Simulation summary

Calculations on argyrodite Li6PO5Br (+1.5% biaxial strain in the (001) plane, other dimensions held) with HSE06+BSE yield a ground-state direct-exciton binding energy of 0.853 eV, an optical gap (lowest bright exciton) of 6.053 eV and a n(589 nm) with excitonic effects of 1.770.
With HSE06+BSE, we obtain for trigonal Ba3SrNb2O9 [P-3m1] (-1.5% biaxial strain in the (10-10) plane) a ground-state direct-exciton binding energy of 0.722 eV, an optical gap (lowest bright exciton) of 4.028 eV and a n(589 nm) with excitonic effects of 2.200.
With HSE06+BSE, we obtain for MgRbCl3 [Pm-3m] a ground-state direct-exciton binding energy of 0.618 eV, an optical gap (lowest bright exciton) of 5.396 eV and a n(589 nm) with excitonic effects of 1.813.
With HSE06+BSE, we obtain for rhombohedral InSbO3 [R3m] (at 1.5 GPa) a ground-state direct-exciton binding energy of 0.397 eV and a n(589 nm) with excitonic effects of 2.203.
With HSE06+BSE, we obtain for Ag2SnCl6 [R-3] a ground-state direct-exciton binding energy of 0.891 eV and an optical gap (lowest bright exciton) of 2.665 eV.
Calculations on tetragonal Ca2SrTi2O7 [I4/mmm] with HSE06+BSE yield a ground-state direct-exciton binding energy of 0.463 eV, an optical gap (lowest bright exciton) of 3.289 eV and a n(589 nm) with excitonic effects of 2.308.
With HSE06+BSE, we obtain for orthorhombic ScNbO4 [Cmc2_1] (+1.6% biaxial strain in the (001) plane) a ground-state direct-exciton binding energy of 0.551 eV and a n(589 nm) with excitonic effects of 2.289.
With G0W0+BSE, we obtain for SiCl4 [I-43m] (at 0.5 GPa) a ground-state direct-exciton binding energy of 2.770 eV, an optical gap (lowest bright exciton) of 7.915 eV and a n(589 nm) with excitonic effects of 1.568.
With HSE06+BSE, we obtain for hexagonal Xe [P6_3/mmc] (at 2 GPa) a ground-state direct-exciton binding energy of 0.773 eV, an optical gap (lowest bright exciton) of 6.758 eV and a n(589 nm) with excitonic effects of 1.797. Experimentally, Xe (solid, Fm-3m) has an exciton binding energy of 1.02 eV (depends on the exciton model applied). Experimentally, Xe (solid, Fm-3m) at ambient pressure has a refractive index of 1.49 (at 488 nm, 60 K).
With HSE06+BSE, we obtain for SbNO [I212121] (remark: doubtful: the reference from which the result counts may be unsound) a ground-state direct-exciton binding energy of 0.733 eV.
With HSE06+BSE, we obtain for pyrite-type GeN2 a ground-state direct-exciton binding energy of 0.274 eV and a n(589 nm) with excitonic effects of 2.576.
With HSE06+BSE, we obtain for trigonal Ba2SH2 [P-3m1] a ground-state direct-exciton binding energy of 0.552 eV, an optical gap (lowest bright exciton) of 2.872 eV and a n(589 nm) with excitonic effects of 2.307.
Calculations on rhombohedral Li3MoO3F3 [R3] (+1% biaxial strain in the (0001) plane) with HSE06+BSE yield a ground-state direct-exciton binding energy of 2.992 eV, an optical gap (lowest bright exciton) of 4.060 eV and a n(589 nm) with excitonic effects of 1.795.
With G0W0+BSE, we obtain for hexagonal KAgF2 [P6_3/mmc] a ground-state direct-exciton binding energy of 1.755 eV and a n(589 nm) with excitonic effects of 1.562.
With G0W0+BSE, we obtain for an atomically thin sheet of trigonal MgI2 [P3m1] (1 layer) a ground-state direct-exciton binding energy of 1.263 eV and an optical gap (lowest bright exciton) of 5.736 eV.
Calculations on orthorhombic AgC6F5 [Cmcm] with HSE06+BSE yield a ground-state direct-exciton binding energy of 1.473 eV, an optical gap (lowest bright exciton) of 3.113 eV and a n(589 nm) with excitonic effects of 1.944.
With HSE06+BSE, we obtain for rhombohedral ordered Sr3Mo0.5W1.5O9 [R3] a ground-state direct-exciton binding energy of 1.797 eV, an optical gap (lowest bright exciton) of 3.866 eV and a n(589 nm) with excitonic effects of 2.067.
Calculations on tetragonal Sr2Al2O5 [P4/mmm] with HSE06+BSE yield a ground-state direct-exciton binding energy of 0.772 eV.
Calculations on rhombohedral Li5Br4F [R-3m] with HSE06+BSE yield a ground-state direct-exciton binding energy of 0.554 eV, an optical gap (lowest bright exciton) of 5.120 eV and a n(589 nm) with excitonic effects of 1.940.
Calculations on PbTiO3 [R3m] (on the lattice of PbHfO3) with HSE06+BSE yield a ground-state direct-exciton binding energy of 0.475 eV, an optical gap (lowest bright exciton) of 3.616 eV, a reflectivity at 589 nm of 19.75 % and a n(589 nm) of 2.599. As measured, unstrained PbTiO3 (P4mm) has a refractive index of 2.668 (ceramic, at 633 nm, 300 K, ellipsometry).
With G0W0+BSE, we obtain for Na7TaO6 [R3] a ground-state direct-exciton binding energy of 0.931 eV, an optical gap (lowest bright exciton) of 4.225 eV and a n(589 nm) with excitonic effects of 1.850.
With G0W0+BSE, we obtain for rhombohedral LaAlP2O6 [R-3m] (at 5 GPa) (remark: doubtful) a ground-state direct-exciton binding energy of 1.250 eV, an optical gap (lowest bright exciton) of 4.612 eV and a n(589 nm) with excitonic effects of 2.071.
Calculations on beta-SeO2 (-0.8% biaxial strain in the (001) plane) with G0W0+BSE yield a ground-state direct-exciton binding energy of 1.177 eV, an optical gap (lowest bright exciton) of 4.846 eV and a n(589 nm) with excitonic effects of 2.115. Experiment gives unstrained SeO2 (P42/mbc) a refractive index of 1.76 (at 589 nm).
With HSE06+BSE, we obtain for Ba2ZnWO6 [Fm-3m] (+3.6% biaxial strain in the (110) plane) a ground-state direct-exciton binding energy of 0.885 eV and a n(589 nm) with excitonic effects of 2.286.